| crystal | symmetry | system | method | remark | calculated band gap Eg [eV] | experiment |
|---|---|---|---|---|---|---|
| Na3WO3F3 | R3 | - | DD-r2SCANH with spin-orbit coupling | - | 8.72 | - |
| rutile MgF2 | P42/mnm | - | HSE06 | - | 9.40 | band gap = 12.4 eV (reflectance) |
| Cr3 Ni1 Sb4 | P-3m1 | - | LDA | - | 0.00 | - |
| NaInS2 | R-3m | - | HSE06 | - | 2.83 | band gap = 2.3 eV |
| Ir5 La1 | P6/mmm | - | r2SCAN | - | 0.00 | band gap = 0 eV (D2d, a metal, no gap) |
| cubic SrF2 | Fm-3m | - | PBE | - | 6.78 | - |
| Be1 F3 Na1 | C222_1 | - | HSE06 | - | 9.66 | - |
| Al2 As2 Ga1 P1 | Cm | - | HSE06@PBE | - | 2.08 | - |
| rock salt CaS | Fm-3m | under 4 GPa pressure | HSE06 | - | 3.38 | CaS (Fm-3m) at ambient pressure: band gap = 4.41 eV |
| F1 Li3 Te1 | Pm-3m | - | DD-r2SCANH with spin-orbit coupling | - | 4.48 | - |
| Na1 O4 Ru2 | P-1 | - | r2SCAN+rVV10 | - | 0.10 | - |
| Cl1 Hg1 | I4/mmm | - | HSE06+D3 | - | 3.48 | band gap = 3.5 eV |
| B3 ZnO | - | under 2 GPa pressure | HSE06@PBE | - | 2.48 | ZnO (zinc blende, F-43m) at ambient pressure: band gap = 3.27 eV |
| Hf1 N2 Zr1 | P4/mmm | - | optB88-vdW | - | 0.00 | - |
| tetragonal BaTiO3 | P4mm | (001) in-plane biaxial strain of -0.75% | HSE06 | - | 3.36 | BaTiO3 (P4mm): band gap = 3.3 eV (n-type) |
| Al1 La2 O6 Y1 | P3m1 | - | r2SCAN | - | 3.34 | - |
| Ca1 Mg14 Nb1 | P-6m2 | (0001) in-plane biaxial strain of -1.6% | r2SCAN+D3(BJ) | - | 0.00 | - |
| Ti2RuOs3Ge2 | Pn-3m | - | r2SCAN | - | 0.00 | - |
| Al1 B1 P2 | P3m1 | - | HSE06@PBE | - | 1.12 | - |
| Be1 O4 W1 | F-43m | - | PBE0@PBE | - | 7.15 | - |
| Ca3S2Br2 | R-3m | - | r2SCAN+rVV10 | - | 3.39 | - |
| tetragonal zircon BiVO4 | I4_1/amd | - | HSE06 | - | 3.74 | - |
| C1 Li2 N2 | I4/mmm | +5.4% [100]/[001] shear strain | GW (G₀W₀@PBE) | doubtful: the step to a band edge, which was taken from another method's bands, may not hold here | 5.95 | - |
| B6 C1 Li1 | Amm2 | - | PBE | - | 1.23 | - |